{"formula": "Ti₂InN(10-10) [P6₃/mmc] on Cu₂CdSnTe₄(101) [I-42m]", "xc": "r2SCAN+rVV10 with HSE06 band edges", "remark": "this method failed a lab check: a barrier's change between two metals on one substrate", "electron barrier [eV]": 0.32, "hole barrier [eV]": 0.20}
{"formula": "Sr2V2O7", "case": "(110) film, about 12 Å thick (on the ordered crystal's own axes), with S for the outermost O", "xc": "PBEsol", "theoretical smallest direct gap [eV]": 2.408}
{"formula": "orthorhombic Ba₂Sr₂La₂Cu₆O₁₃", "sg": "Fmm2", "xc": "r2SCAN", "gap slope with pressure [meV/GPa]": 8.0, "theoretical gap slope with log volume [eV]": -0.86, "log moment slope with log volume": 1.66, "hydrostatic bulk modulus [GPa]": 108}
{"formula": "orthorhombic Mn₂Co₃Au₃", "sg": "Pmmm", "case": "on the lattice of Mn2Pd3Au3", "xc": "PBEsol", "density of states within about 0.2 eV of the Fermi level [states/eV per atom]": 1.071, "spin polarisation near the Fermi level [%]": -61.92, "shear modulus (Hill average) [GPa]": 41.14, "Young's modulus (Hill average) [GPa]": 106.8, "largest spin moment on one atom [μB]": 3.694, "Poisson's ratio (Hill average)": 0.298}
{"formula": "V2TiMoO8", "sg": "Immm", "case": "(010) surface, 9.8 Å film", "xc": "HSE06", "theoretical band gap [eV]": 0.00}
{"formula": "trigonal ScMgAu₂Zn₂(10-11)", "sg": "P-3m1", "case": "top layer a half layer of Sc, then Zn", "xc": "r2SCAN", "surface energy [J/m2]": 1.27}
{"formula": "monoclinic Rb₆H₄IBr", "sg": "C2/m", "xc": "r2SCAN+rVV10", "remark": "doubtful", "hole mass (harmonic mean over directions) [m_e]": 2.194}
{"formula": "orthorhombic BaAg₂SnS₄", "sg": "I222", "case": "holes in the valence band", "xc": "HSE06+SOC", "Seebeck coefficient at 900 K (doping 1e+18 per cm³) [μV/K]": 544, "Seebeck coefficient at 900 K (doping 1e+19 per cm³) [μV/K]": 347, "Seebeck coefficient at 900 K (doping 1e+20 per cm³) [μV/K]": 165}
{"formula": "α-bismuth ferrite", "xc": "PBEsol+U", "electronic permittivity": 8.37, "ionic permittivity": 36.4, "refractive index": 2.89, "birefringence": 0.187, "reflectance below the gap": 0.236, "electronic polarisability [Å³ per formula unit]": 10.5, "experimental value": "size of the birefringence = 0.34 (at 550 nm, optically negative, 297 K, retardation measured on an oblique cut); BiFeO3 (rhombohedral perovskite, R3c): refractive index = 2.6 (at 445 nm, 298 K, approximate peak value, sol-gel film on Si, trace Bi2Fe4O9, spectroscopic ellipsometry)"}
{"formula": "rhombohedral Na₆InF₁₂", "sg": "R-3", "xc": "r2SCAN", "volume [Å³/atom]": 13.9}
{"formula": "chromium germanium carbide MAX phase", "xc": "revPBE+D3", "energy of formation [eV/atom]": -0.15}
{"formula": "orthorhombic Zr₃Fe₂Si₃", "sg": "Cmcm", "xc": "r2SCAN", "density [g/cm³]": 6.10, "energy above competing phases [meV/atom]": 27, "cohesive energy [eV/atom]": 5.80, "states at Fermi level [per eV per atom]": 0.41}
{"formula": "orthorhombic lead bromide", "case": "electron transport", "xc": "HSE06+SOC", "Seebeck coefficient at 900 K (doping 1e+18 per cm³) [μV/K]": -789, "Seebeck coefficient at 900 K (doping 1e+19 per cm³) [μV/K]": -591, "Seebeck coefficient at 900 K (doping 1e+20 per cm³) [μV/K]": -392, "Seebeck coefficient at 900 K (doping 1e+21 per cm³) [μV/K]": -193}
{"formula": "film of VH₂(111) [Fm-3m] on 6H SiC(10-10)", "xc": "r2SCAN+rVV10", "shortest distance across [Å]": 2.02}
{"formula": "Hf3NiRh2Al3", "sg": "P-62m", "xc": "r2SCAN", "interband ε2 (3 eV)": 17, "interband ε2 (5 eV)": 10}
{"formula": "orthorhombic Be₄SO₃", "sg": "Amm2", "xc": "HISS", "theoretical band gap [eV]": 4.93}